First-principles data

crystal & space group & system & functional & remark & result & experimental value \\
\hline
Lu2MnSi4 & No. 38 & - & r²SCAN & - & calculated density 7.12 g/cc; formation energy ΔEcp relative to the most competing phases 88 meV/atom; E_coh 4.86 eV per atom; electronic DOS g(EF) 0.35 per eV per atom & - \\
antifluorite Mg2Sn & Fm-3m & -1.5% biaxial strain in the (001) plane & optB88-vdW & - & frequency of the lowest Γ-point optical mode (negative values denote imaginary frequencies) 197.7 cm⁻¹ & - \\
alpha-gallium monotelluride & - & - & SevenNet-0+D3(BJ) (machine-learned potential) & - & atomic volume 30 Å³ per atom & volume 29.94 Å³/atom (diffraction) \\
K2Te & Fm-3m & - & HSE06@PBE & - & calculated energy band gap 2.9 eV & - \\
LiNiSb & No. 215 & - & r²SCAN & - & formation energy ΔEcp relative to the most competing phases 38 meV/atom; electronic DOS g(EF) 0.52 per eV per atom & - \\
Ti3NbC2 & R-3m & - & r²SCAN & - & calculated density 5.35 g/cc; E_coh 6.63 eV per atom; electronic DOS g(EF) 0.62 per eV per atom & - \\
BiSb3Se4Te2 & Pm & sheet, 2 layers & PBE+D3(BJ) & - & cleaving energy 0.4 J/m² & - \\
3C-carborundum & - & at 10 GPa & SCAN & - & calculated minimum direct band gap 5.117 eV & SiC (cubic, F-43m) at ambient pressure: smallest direct gap 6.0 eV (300 K) \\
AlSb (aluminium antimonide) & No. 216 & - & GLLB-SC & - & calculated minimum direct band gap 2.652 eV & smallest direct gap 2.22 eV (zincblende, 298 K, electroreflectance) \\
NaCrGe2O6 & C2/c & - & r2SCAN+U & - & atomic volume 11 Å³ per atom & volume 11.41 Å³/atom (295 K, diffraction) \\
TiO2-II & Pbcn & (001) surface, 9.9 Å film & MACE-MPA-0 (machine-learned potential) & - & specific surface energy 0.8 J/m² & TiO2 (rutile, P42/mnm): mean surface energy 2.2 J/m² (anhydrous surface) \\
LuOs2Si2 & No. 139 & - & PBEsol & - & maximum-to-minimum directional resistivity ratio 1.25; minimum eigenvalue of the electron-phonon resistivity tensor ρe-ph at 300 K 15.00 μΩ-cm; square-wire resistivity ρ (w = 8 nm, T = 300 K) 23.7 μΩ-cm; Drude scattering time τ at 300 K 11.6 fs; unscreened plasma energy ħω_p calculated with the PBEsol functional 4.94 eV; electron-phonon resistivity at 77 K in the Ziman approximation 3.01 μΩ-cm & - \\
Li2MgCl4 & I-42m & - & HSEsol & - & calculated energy band gap 6.8 eV & - \\
Na5CuPoO2 & No. 123 & - & r²SCAN & - & low-frequency dielectric constant 7 & - \\
LiSrBi & No. 62 & - & r2SCAN, of the electrons alone & - & double refraction 0.066; refractive index 3.150 & - \\
HfOF2 (hafnyl fluoride) & No. 14 & - & PBE & - & calculated density 7.09 g/cc; formation energy ΔEcp relative to the most competing phases -8 meV/atom; E_coh 6.59 eV per atom & - \\
beta-strontium disilicide & No. 141 & - & PBE & - & calculated energy band gap 0.0 eV & SrSi2 (P4332): band gap 0.04 eV (polycrystal, electrical transport) \\
DySCl & Pmmn & - & r2SCAN+rVV10 & - & atomic volume 26 Å³ per atom & - \\
Li2MgGe & No. 225 & - & r²SCAN & - & net spin moment 0.0 μB per atom & - \\
Li3Mn2ZnAs3 & P3m1 & - & r2SCAN+rVV10 & - & calculated density 4.42 g/cc; E_coh 3.15 eV per atom & - \\
LiV2O3(OH) & No. 11 & - & r2SCAN+U+rVV10 & - & net spin moment 0.0 μB per atom & - \\
LiMgPdSn & No. 216 & - & optB88-vdW & - & frequency of the lowest Γ-point optical mode (negative values denote imaginary frequencies) 121.4 cm⁻¹ & - \\
RbTl3Br3Cl & No. 221 & - & r²SCAN & - & net spin moment 0.0 μB per atom & - \\
brucite MgH2O2 & No. 164 & +2.4% shear strain between [11-20] and [1-100] & r2SCAN+D3(BJ) & - & mean nearest-neighbour (NN) spacing 1.184 angstrom; shortest H–X distance (X in the first shell) 0.963 angstrom; d_max from H to its first coordination shell 0.963 angstrom & - \\
BiRuO3 & No. 161 & - & r²SCAN & - & a-axis lattice constant 5.748 angstrom; lattice parameter c 12.73 angstrom; calculated density 9.796 g/cc; mean nearest-neighbour (NN) spacing 2.114 angstrom; shortest O–X distance (X in the first shell) 2.051 angstrom; d_max from O to its first coordination shell 2.067 angstrom & - \\
PdSi3As4 & No. 121 & - & r²SCAN & - & calculated density 4.78 g/cc; formation energy ΔEcp relative to the most competing phases 171 meV/atom; E_coh 3.75 eV per atom; electronic DOS g(EF) 0.01 per eV per atom & - \\
TiSSe & P3m1 & sheet, 2 layers & LDA & - & cleaving energy 0.4 J/m² & - \\
MnO (manganous oxide) & No. 194 & - & r2SCAN+U & - & m*e along the lightest axis 0.33 m_0; effective electron mass mn* in the direction of largest mass 0.36 m_0; electron DOS mass 0.35 m_0; splitting between the lowest and next conduction bands at the conduction band minimum 3.09 eV; minimum energy separation to the next conduction band for states near the CBM 2.97 eV; smallest principal effective mass of holes 0.70 m_0 & - \\
Na3As-type trisodium phosphide & - & +1% biaxial strain in the (0001) plane & PBEsol+D3(BJ) & - & calculated minimum direct band gap 0.600 eV & - \\
Y2TlAg & Fm-3m & - & PBEsol & - & atomic volume 25 Å³ per atom & - \\
BaMg2Sb2 & P-3m1 & - & PBE+D3(BJ) & - & atomic volume 31 Å³ per atom & volume 31.92 Å³/atom (diffraction) \\
Er3Rh5Zn2 & R-3m & - & r²SCAN & 4f moments left out & net spin moment 0.0 μB per atom & - \\